Values from experiment

Ca2BClO3 (P21/c, 28 atoms per cell, diffraction) by measurement -> volume of the conventional unit cell 418.8 Å³
Cr3P (Ni3P type, I-4, 32 atoms per cell) by measurement -> volume of the conventional unit cell 382 Å³
Cu2C3N14H10 (P-1, 58 atoms per cell, 293 K, diffraction) by measurement -> volume of the conventional unit cell 615.2 Å³
NaScO2 (R-3m, hexagonal axes, 12 atoms per cell, diffraction) by measurement -> volume of the conventional unit cell 141.2 Å³
Er2BiO2 (I4/mmm, Z = 2, 295 K, powder X-ray diffraction) by measurement -> volume of the conventional unit cell 194.6 Å³
Y3Ni7B2 (P63/mmc, Z = 2, 298 K) by measurement -> volume of the conventional unit cell 326.6 Å³
C (Fmmm, 8 atoms per cell, diffraction) by measurement -> volume of the conventional unit cell 69.96 Å³
PaCl5 (C2/c, Z = 4, diffraction) by measurement -> volume of the conventional unit cell 729.1 Å³
Li3P (Na3As type, P63/mmc, Z = 2) by measurement -> volume of the conventional unit cell 120.1 Å³
MnSn2 (I4/mcm, Z = 4, 157 K, diffraction) by measurement -> volume of the conventional unit cell 239.3 Å³
NbCoSn (half-Heusler, F-43m, Z = 4, ceramic) by measurement -> volume of the conventional unit cell 210.6 Å³
Hg3SO6 (P3121, Z = 3) by measurement -> volume of the conventional unit cell 430.3 Å³
BaPrCo2O6 (P4/mmm, Z = 1, diffraction) by measurement -> volume of the conventional unit cell 116.4 Å³
MgTi2O4 (tetragonal distorted spinel, P41212, 28 atoms per cell, 200 K, neutron powder diffraction) by measurement -> volume of the conventional unit cell 306.3 Å³
GeAs (I4mm, 4 atoms per cell, powder, X-ray diffraction) by measurement -> volume of the conventional unit cell 80.49 Å³
Dy4GaSbS9 (Aea2, 120 atoms per cell, 293 K, diffraction) by measurement -> volume of the conventional unit cell 2608 Å³
Er5Si4 (P21/c, Z = 4, diffraction) by measurement -> volume of the conventional unit cell 796.9 Å³
HgBa2CaCu2O6 (tetragonal, P4/mmm, 12 atoms per cell, Tc 121 K) by measurement -> volume of the conventional unit cell 188.1 Å³
Ba2Mn2Sb2O (P63/mmc, Z = 2) by measurement -> volume of the conventional unit cell 385 Å³
UAsS (P4/nmm, Z = 2, X-ray powder diffraction) by measurement -> volume of the conventional unit cell 122.7 Å³
FeS2 (pyrite, Pa-3, 12 atoms per cell, X-ray diffraction) by measurement -> volume of the conventional unit cell 159.9 Å³
PdS (PdS type, P42/m, 16 atoms per cell) by measurement -> volume of the conventional unit cell 275.4 Å³
C3H2ONI (P21/c, 64 atoms per cell, 120 K, diffraction) by measurement -> volume of the conventional unit cell 940.9 Å³
Ca6GaN5 (P63/mcm, Z = 2) by measurement -> volume of the conventional unit cell 416.2 Å³